GGA-PBEsol predicts that NbMo3CN (Imm2) has a lowest ω_opt(Γ) (< 0 if imaginary) of 133.1 cm-1, a λ_e-ph of 0.389 and a mean free path of electrons at room temperature of 6.136 nm.
PBEsol+SOC predicts that B2 USb has a DOS near E_F (about ±0.2 eV) of 2.443 states/eV per atom, a highest spin moment of any atom of 2.227 μ_B, a maximum absolute site-resolved orbital moment m_orb of 2.122 μ_B and an energy difference ΔE vs. the rock salt (B1) structure of -38.16 meV per atom. In experiments on USb (Fm-3m), the ordered moment is 2.85 μB (for U).
r²SCAN gives half-Heusler DyPtSb (at 300 K) a heat-carrier mean free path (median) of 24 nm, a median group velocity v_g of the heat carriers of 1.8 km/s and a median relaxation time of heat-carrying phonons of 13 ps.
r²SCAN predicts that LaTiIr (P4/nmm, no. 129) has a bandgap calculated with spin–orbit coupling (SOC) of 0.00 eV.
PET-OMat-S+D3(BJ) (machine-learned potential) gives AlGa2P3Ge3S3 (P31m) a K_0 of 39 GPa.
r2SCAN+rVV10 predicts that CeInTe2 (R-3m, no. 166) has a volume of 35.8 A^3/atom.
r²SCAN gives Ba2SmNbO6 (Fm-3m, no. 225) an electron occupation of the 5p subshell per barium atom of 5.9, a centroid of the occupied Ba 5p PDOS (E_VBM = 0) of -11.02 eV, an electron occupation of the 5d subshell per samarium atom of 1.4, a centroid of the occupied Sm 5d PDOS (E_VBM = 0) of -2.33 eV, an electron occupation of the 4d subshell per niobium atom of 2.5 and a centroid of the occupied Nb 4d PDOS (E_VBM = 0) of -3.17 eV.
r²SCAN gives Al23B50(010) (P-1, no. 2) a specific surface energy of 1.90 J/m^2.
r2SCAN+rVV10 gives Al3Te3I (Pnma, no. 62) (remark: without LO-TO splitting) a maximum zone-center phonon frequency (no LO-TO splitting) of 432 cm-1.
r2SCAN+rVV10 predicts that R-3c Al2O3(0001) on Fm-3m Pt(111), which rearranged (remark: an idealized interface; this method failed its lab check) has an inverse interfacial capacitance density in the optical limit of -1.6 m²/F and a frozen-ion interfacial contribution to the equivalent oxide thickness of -0.6 Å.
r2SCAN+rVV10 gives Sc4SnTe4 (C2/m, no. 12) a mean atoms-in-molecules (AIM) charge on Sc of 1.62 e, a mean atoms-in-molecules (AIM) charge on Sn of -1.70 e and a mean atoms-in-molecules (AIM) charge on Te of -1.19 e.
r²SCAN gives Y4P3Te (P63/mmc, no. 194) a mean atoms-in-molecules (AIM) charge on Y of 1.81 e, a mean atoms-in-molecules (AIM) charge on P of -1.95 e and a mean atoms-in-molecules (AIM) charge on Te of -1.37 e.
r2SCAN with the coupling to phonons predicts that La2SiO (P4/nmm, no. 129) (spin-orbit: if heavy) has a γ (r2SCAN, with SOC correction if any) of 3.60 mJ/(mol K²).
r2SCAN with HSE06 band edges gives a sulfur antisite on the zinc site in Zn4SeS3 (R3m, no. 160) (site 3a at 0 0 0.5) (remark: further charges may be stable) a zero-phonon transition energy for hole capture by the q = -1 defect of 1.46 eV and a ΔE_b (classical, nonradiative hole capture, q = -1) of 0.08 eV.
r2SCAN+U and HSE06 gives Ag3Mn(PO4)2 (P-1, no. 2) an electronic contribution to the dielectric constant of 3.86, an ionic part of the relative permittivity of 7.71, a refractive index of 1.97, a Δn of 0.113, a normal-incidence reflectivity from ε_∞ of 0.106 and an electronic dipole polarizability of 19.9 Å³ per formula unit.
r2SCAN+U gives Co2CrTi3(PO4)6 (R3, no. 146) an elastic stiffness constant C11 of 252 GPa, an elastic stiffness constant C12 of 116 GPa, an elastic stiffness constant C13 of 93.6 GPa, an elastic stiffness constant C33 of 205 GPa, an elastic stiffness constant C44 of 55.1 GPa and an elastic stiffness constant C14 of -3.6 GPa.